compound, source, cell volume V [Å³]
"LiF (NaCl type, Fm-3m, Z = 4, derived from density with Avogadro number 6.2e23, from measured density)", measured, 64
"FeS (P-62c, 24 atoms per cell, diffraction)", measured, 362.1